Compound  Space group  Case  Functional  Remark  Result  experiment
LiB13C2  Imma  N dopant on a C site, in the growth limit that most favours this defect  r²SCAN with HSE06 band edges  -  formation energy with Fermi level at valence band top (charge +1) -0.93 eV  -
Sr2GeN2  Cmce  -  DFT-r2SCAN  -  states at the Fermi level 0.047 per eV per atom  -
chalcopyrite MgSiP2  I-42d  -  DFT-HSE06  -  theoretical least direct gap 2.00 eV  band gap 2.03 eV (chalcopyrite)
Sr2YReO6  P21/c  -  DFT-r2SCAN  -  sizes of spin moments (with spin-orbit coupling, Re) 0.84 μB  -
CaLaN4  C2  -  DFT-r2SCAN  metallic, and in good metals electrons carry most of the heat  electronic thermal conductivity by Wiedemann Franz at 300 K 31 W/(m K); bulk over shear modulus 2.36; longitudinal sound speed 5.29 km/s; transverse sound speed 2.75 km/s; mean sound speed 3.08 km/s; Debye temperature 381 K; minimum lattice thermal conductivity 1.0 W/(m K)  -
MnCoGe  P-62m  -  DFT-r2SCAN  -  log moment slope with log volume 0.78; hydrostatic bulk modulus 136 GPa  -
Ba2LaBiO6  P2_1/c  -  DFT-r2SCAN  -  electrons per atom (filled shells, Ba 5p) 5.9; band centre from the valence band top (filled shells, Ba 5p) -10.54 eV; electrons per atom (filled shells, La 5d) 1.3; band centre from the valence band top (filled shells, La 5d) -1.89 eV; electrons per atom (filled shells, La 4f) 0.3; band centre from the valence band top (filled shells, La 4f) -0.92 eV  -
Tutton's salt K2Fe(SO4)2·6H2O (010)  -  O termination above H, from the bulk band edges  DFT-HSE06  -  surface ionization energy 5.2 eV  -
Hg2MnTi2S6  C2/m  -  r²SCAN+rVV10  -  sizes of spin moments (with spin-orbit coupling, Mn) 2.90 μB; net spin moment (with spin-orbit coupling) 2.78 μB per formula unit  -
Cu2CrCl6  R3  -  rev-vdW-DF2  -  magnetic moment 0.2 μB/atom  -
RbNaLaBr5  C2/c  -  r²SCAN+rVV10  -  energy above hull 105 meV/atom; cohesive energy 3.72 eV/atom; density 3.51 g/cm³  -
Fe9Ti7O24  P1  -  r²SCAN+U  -  energy above hull 9 meV/atom; density 4.81 g/cm³  -
LaNi4P3  P4/mmm  -  DFT-r2SCAN  -  nearest neighbours (Ni–P) 2.22 Å; nearest neighbours (La–P) 3.14 Å  -
MgBe4Se2S3  Cmc2_1  -  DFT-HSE06  -  theoretical band gap 4.3 eV  -
VCrGaC  P-3m1  -  DFT-PBEsol  -  lattice constant a 2.870 Å; lattice constant c 12.52 Å; density 6.867 g/cm³; mean distance to the nearest neighbour 2.132 Å; mean distance from Ga to its 12 nearest neighbours 2.756 Å  -
Sb3Te2S2  C2/m  121Sb Mössbauer spectrum  r²SCAN+rVV10  -  mean isomer shift against InSb -6.36 mm/s  -
Ag(110) (Fm-3m) contact on BiScO3(010) (Cc)  -  -  r²SCAN+rVV10 with HSE06 band edges  this method failed a lab check: a barrier's change between two metals on one substrate  electron barrier 0.723 eV; hole barrier 2.86 eV  -
Hf2In5  P4/mbm  -  DFT-r2SCAN  -  states at the Fermi level per eV per atom of its element (Hf 5d) 0.96; states at the Fermi level per eV per atom of its element (In 5s) 0.015; states at the Fermi level per eV per atom of its element (In 5p) 0.23  -
Ca(HSeO4)2·H2O  P2_1/c  -  r²SCAN+rVV10  -  distance to the next valence band 0.00 eV  -
Pd2AgBi  Fm-3m  (211) surface  DFT-r2SCAN  -  work function 4.4 eV  -
Zn2Ge2AsP3 (001)  C2  a half-occupied layer of As termination above Zn, from the bulk band edges  DFT-r2SCAN  -  surface electron affinity 3.4 eV  -
La2MnN3  Immm  calculated at 300 K  DFT-r2SCAN  -  lattice thermal conductivity 9.9 W/(m K); isotopically pure lattice thermal conductivity 9.9 W/(m K); lattice thermal conductivity in 100 nm grains 7.0 W/(m K); lattice thermal diffusivity 4.3 mm²/s; isochoric heat capacity 2.29 MJ/(m³ K); heat capacity weighted anharmonic linewidth percent of frequency 1.7  -
TiPdCuAu  I-4m2  -  DFT-HSE06  -  magnetic moment 0.2 μB/atom  -
ZrNbCAs  P-3m1  P-3m1 chemical order, 15% hetero-pairs  DFT-PBEsol  -  volume 15 Å³/atom  -
C4H14F4N2O2V  P-1  -  r²SCAN+rVV10  -  elastic constant (C11) 58.7 GPa; elastic constant (C12) 26.0 GPa; elastic constant (C13) 16.7 GPa; elastic constant (C22) 66.8 GPa; elastic constant (C23) 22.3 GPa; elastic constant (C33) 68.4 GPa  -
ZrCu4In  F-43m  -  DFT-r2SCAN  -  nearest neighbours (Cu–Cu) 2.48 Å; nearest neighbours (Cu–In) 2.92 Å; nearest neighbours (Zr–Cu) 2.92 Å  -
Sr2Pd3Sb3  Immm  -  r²SCAN+rVV10  -  formation energy -0.9 eV/atom  -
L21 Co2NbAl  -  -  r²SCAN+rVV10  -  largest atomic moment 1.19 μB; magnetisation 0.45 T; size of the spin polarisation at Fermi level 100 %; lead of parallel spins over the best other order 127 meV per magnetic atom  ordered moment 0.67 μB (for Co), saturation moment per atom 0.3375 μB
terbium calcium oxyborate (Ca4TbO(BO3)3)  Cm  -  DFT-r2SCAN  4f levels left out  energy above hull 2 meV/atom; density 3.80 g/cm³  -
Ti2TaB6  P6/mmm  -  DFT-r2SCAN  -  lattice constant a 5.281 Å; lattice constant c 3.246 Å; density 7.233 g/cm³; mean distance to the nearest neighbour 1.956 Å  -
Fe3Ge2 (10-11)  R-3m  FeGe termination above Ge  DFT-r2SCAN  -  work function 4.6 eV  -
spinel MgSc2Se4  Fd-3m  -  r²SCAN + spin-orbit coupling  -  undoped conductivity over relaxation time (900 K) 0.0010 ×10¹⁸ per Ω m s  -